Computed values

Formula  Space group  Case  Theory  Remark  Result  experiment
CmHfTa3C5  P63mc  -  DFT-r2SCAN  -  volume 12.2 Å³/atom  -
half-Heusler titanium nickel tin  -  external pressure of 7.5 GPa  WC  -  hole mass (harmonic mean over directions) 0.911 m_e  -
zinc-blende CdTe  F-43m  Sb substituting for Te, 1 in 16  PBE+rVV10L  doubtful: it includes the strain energy of another functional's geometry  substitution energy 1.51 eV  -
monoclinic IrOsSi2Ta2  P21/m  -  DFT-PBE  -  density 14.79 g/cm³; energy above competing phases 1 meV/atom; cohesive energy 7.54 eV/atom; states at Fermi level 0.61 per eV per atom  -
monoclinic BaF6Fe  C2/m  -  r²SCAN+U  -  density 4.55 g/cm³; energy above competing phases -47 meV/atom  -
YbSbO4  Pnc2  -  DFT-HSE06  -  energy of formation -2.27 eV/atom  -
Ni2In-type barium hydride  -  -  G0W0 with spin-orbit coupling  -  theoretical band gap 3.59 eV  -
SrMgF4  Cmc21  -  DFT-r2SCAN  -  volume 13.3 Å³/atom  SrMgF4 (P21): volume = 13.31 Å³/atom (298 K, diffraction)